At the DFT (r2SCAN) level, amorphous W80Ni20 (remark: a learned potential made the glass; some cells are partly ordered) shows a phonon entropy at room temperature of 4.39 k_B per atom and a zero-point energy (ZPE) of 27.6 meV atom⁻¹. At the DFT (r2SCAN) level, YTaRu$_2$ (Fm$\bar{3}$m) shows an energy above hull (E$_{hull}$) of 87 meV atom⁻¹, a cohesive energy E$_c$ of 6.54 eV atom⁻¹, a density of states at the Fermi energy of 0.14 per eV per atom, an unenhanced Sommerfeld coefficient γ of 1.36 mJ/(mol K²), a density ρ of 11.36 g/cm3 and an E$_{form}$ (SOC) of -0.375 eV atom⁻¹. At the DFT (r2SCAN) level, Ca$_2$Rh$_5$SiB$_2$ (P4/mbm) shows an energy above hull (E$_{hull}$) of 50 meV atom⁻¹, a cohesive energy E$_c$ of 5.55 eV atom⁻¹, a density of states at the Fermi energy of 0.22 per eV per atom, an unenhanced Sommerfeld coefficient γ of 5.2 mJ/(mol K²) and a density ρ of 7.97 g/cm3. According to PBEsol+DMFT, Y3RuIn3Ge2 (P-62m) has a Sommerfeld constant of 8.415 mJ/(mol K²). At the r2SCAN+rVV10 level, AgCuSn$_2$Se$_4$ (Fmm2) shows an energy above hull (E$_{hull}$) of 103 meV atom⁻¹, a cohesive energy E$_c$ of 3.40 eV atom⁻¹, a density of states at the Fermi energy of 0.19 per eV per atom, an unenhanced Sommerfeld coefficient γ of 3.52 mJ/(mol K²), a density ρ of 5.96 g/cm3 and an E$_{form}$ (SOC) of -0.262 eV atom⁻¹. According to DFT (r2SCAN), Rb$_3$AgHg$_2$F$_9$ (P$\bar{3}$m1) has an energy above hull (E$_{hull}$) of 21 meV atom⁻¹, a cohesive energy E$_c$ of 3.05 eV atom⁻¹, a density of states at the Fermi energy of 0.13 per eV per atom, an unenhanced Sommerfeld coefficient γ of 4.7 mJ/(mol K²), a density ρ of 5.77 g/cm3 and an E$_{form}$ (SOC) of -2.112 eV atom⁻¹. According to DFT (r2SCAN), Y$_2$CF$_2$ (P$\bar{3}$m1) has an isochoric heat capacity C$_V$ at T = 50 K of 15.0 J/(mol K), an isochoric heat capacity C$_V$ at T = 100 K of 50.0 J/(mol K), an isochoric heat capacity C$_V$ at T = 200 K of 90.5 J/(mol K), an isochoric heat capacity C$_V$ at T = 298 K of 106.5 J/(mol K), an isochoric heat capacity C$_V$ at T = 600 K of 119.5 J/(mol K) and an isochoric heat capacity C$_V$ at T = 1000 K of 123.0 J/(mol K). At the PBEsol+DMFT level, Ru$_3$OsP$_2$O$_{10}$ (C2/m) (remark: doubtful: the k-mesh, or the interpolation on it, may be too coarse) shows a Sommerfeld constant of 19.87 mJ/(mol K²). According to r2SCAN+rVV10, BaPb8As6 (R-3) has an energy above hull (E$_{hull}$) of 16 meV atom⁻¹, a cohesive energy E$_c$ of 3.31 eV atom⁻¹, a density of states at the Fermi energy of 0.03 per eV per atom, an unenhanced Sommerfeld coefficient γ of 1.1 mJ/(mol K²), a density ρ of 8.19 g/cm3 and an E$_{form}$ (SOC) of -0.235 eV atom⁻¹. According to PBEsol+DMFT, LaCuO$_3$ (R$\bar{3}$c) (under uniaxial strain of +2.4% in the [11$\bar{2}$0] direction) has a Sommerfeld constant of 3.610 mJ/(mol K²). At the DFT (r2SCAN) level, VPd$_9$Al$_2$ (P4/mmm) shows an energy above hull (E$_{hull}$) of 16 meV atom⁻¹, a cohesive energy E$_c$ of 4.58 eV atom⁻¹, a density of states at the Fermi energy of 0.58 per eV per atom, an unenhanced Sommerfeld coefficient γ of 16.4 mJ/(mol K²) and a density ρ of 10.16 g/cm3. At the DFT (r2SCAN) level, Cu2CoTe3 (C2/m) shows an energy above hull (E$_{hull}$) of 99 meV atom⁻¹, a cohesive energy E$_c$ of 3.26 eV atom⁻¹, a density of states at the Fermi energy of 0.38 per eV per atom, an unenhanced Sommerfeld coefficient γ of 5.34 mJ/(mol K²), a density ρ of 7.15 g/cm3 and an E$_{form}$ (SOC) of -0.032 eV atom⁻¹. According to DFT (r2SCAN), Ba$_2$Ag$_3$In (Cm) has an energy above hull (E$_{hull}$) of 52 meV atom⁻¹, a cohesive energy E$_c$ of 2.84 eV atom⁻¹, a density of states at the Fermi energy of 0.48 per eV per atom, an unenhanced Sommerfeld coefficient γ of 6.84 mJ/(mol K²) and a density ρ of 6.75 g/cm3. According to PBEsol+DMFT, BaRuPb$_2$O$_6$ (R$\bar{3}$) (at the lattice parameters of CaRuPb$_2$O$_6$) has a Sommerfeld constant of 39.91 mJ/(mol K²). At the DFT (r2SCAN) level, Ba$_3$V$_2$O$_3$S$_4$ (P6$_3$) shows a vib. entropy (50 K) of 46 J/(mol K), a vib. entropy (100 K) of 127 J/(mol K), a vib. entropy (200 K) of 264 J/(mol K), a vib. entropy (298 K) of 362 J/(mol K), a vib. entropy (600 K) of 554 J/(mol K) and a vib. entropy (1000 K) of 703 J/(mol K). In experiments on Y3GaO6 (Cmc21), the linear thermal expansion coefficient is 10.7 10⁻⁶/K (polycrystal, 69.98% dense, 295 to 1273 K, dilatometry). At the DFT-PBEsol level, Y$_3$GaO$_6$ (R3) shows a mean electronic dielectric constant ε$_∞$ of 4.359, a mean linear thermal expansivity at room temperature of 6.623 10⁻⁶/K, a Grüneisen constant γ at room temperature of 1.115, an isobaric heat capacity at room temperature of 203.9 J/(mol K), an entropy at 298.15 K of 206.4 J/(mol K) and a directionally averaged long-wavelength refractive index of 2.088. According to PBEsol+DMFT, the (010) surface plane of LaRhSi$_2$ (P2$_1$/m) (slab thickness = 8.2 Å) has a Sommerfeld constant of 5.732 mJ/(mol K²). At the DFT (r2SCAN) level, Ni$_4$Rh$_3$Ir$_2$ (C2/m) shows an energy above hull (E$_{hull}$) of 55 meV atom⁻¹, a cohesive energy E$_c$ of 5.42 eV atom⁻¹, a density of states at the Fermi energy of 1.13 per eV per atom, an unenhanced Sommerfeld coefficient γ of 23.94 mJ/(mol K²), a density ρ of 13.45 g/cm3 and an E$_{form}$ (SOC) of 0.033 eV atom⁻¹. According to DFT-PBEsol, SrRu$_2$P$_2$ (I4/mmm) has a mean linear thermal expansivity at room temperature of 9.675 10⁻⁶/K, a Grüneisen constant γ at room temperature of 1.029, an isobaric heat capacity at room temperature of 112.80 J/(mol K) and an entropy at 298.15 K of 139.55 J/(mol K). According to r2SCAN+rVV10, RhPtSb$_6$ (C2/m) has an energy above hull (E$_{hull}$) of 58 meV atom⁻¹, a cohesive energy E$_c$ of 3.95 eV atom⁻¹, a density of states at the Fermi energy of 0.51 per eV per atom, an unenhanced Sommerfeld coefficient γ of 9.68 mJ/(mol K²), a density ρ of 8.30 g/cm3 and an E$_{form}$ (SOC) of -0.349 eV atom⁻¹. According to PBEsol+DMFT, the (110) surface plane of Ti$_2$TaMn$_3$ (P4/mmm) (slab thickness = 6.3 Å) has a Sommerfeld constant of 59.040 mJ/(mol K²). According to DFT (r2SCAN), Ca$_5$CdPb$_3$ (P6$_3$/mcm) has an energy above hull (E$_{hull}$) of 38 meV atom⁻¹, a cohesive energy E$_c$ of 2.83 eV atom⁻¹, a density of states at the Fermi energy of 0.67 per eV per atom, an unenhanced Sommerfeld coefficient γ of 14.22 mJ/(mol K²), a density ρ of 5.71 g/cm3 and an E$_{form}$ (SOC) of -0.640 eV atom⁻¹. At the r2SCAN+rVV10 level, La$_4$YAs$_5$ (I4/m) shows an energy above hull (E$_{hull}$) of 18 meV atom⁻¹, a cohesive energy E$_c$ of 5.47 eV atom⁻¹, a density of states at the Fermi energy of 0.03 per eV per atom, an unenhanced Sommerfeld coefficient γ of 0.8 mJ/(mol K²) and a density ρ of 5.95 g/cm3. At the DFT (r2SCAN) level, the Cu$_5$Zn$_8$ phase shows a relative formation volume of -3.48 %, a formation enthalpy of -156 kJ/mol and an energy relative to competing phases of -52 kJ/mol.